Simulation summary

brownmillerite-type Sr2Co2O5 in No. 46 | r²SCAN0 | spin moment at the Co site: 3.02 μB | spin moment at the O site: 0.28 μB [experimental value: ordered moment 3.12 μB (for Co, give or take 0.13, the larger of two, on the octahedral site, at 10 K, by neutron diffraction, on a powder)]
cubic CoSe2 in No. 205 | optB88-vdW | spin moment at the Co site: 0.00 μB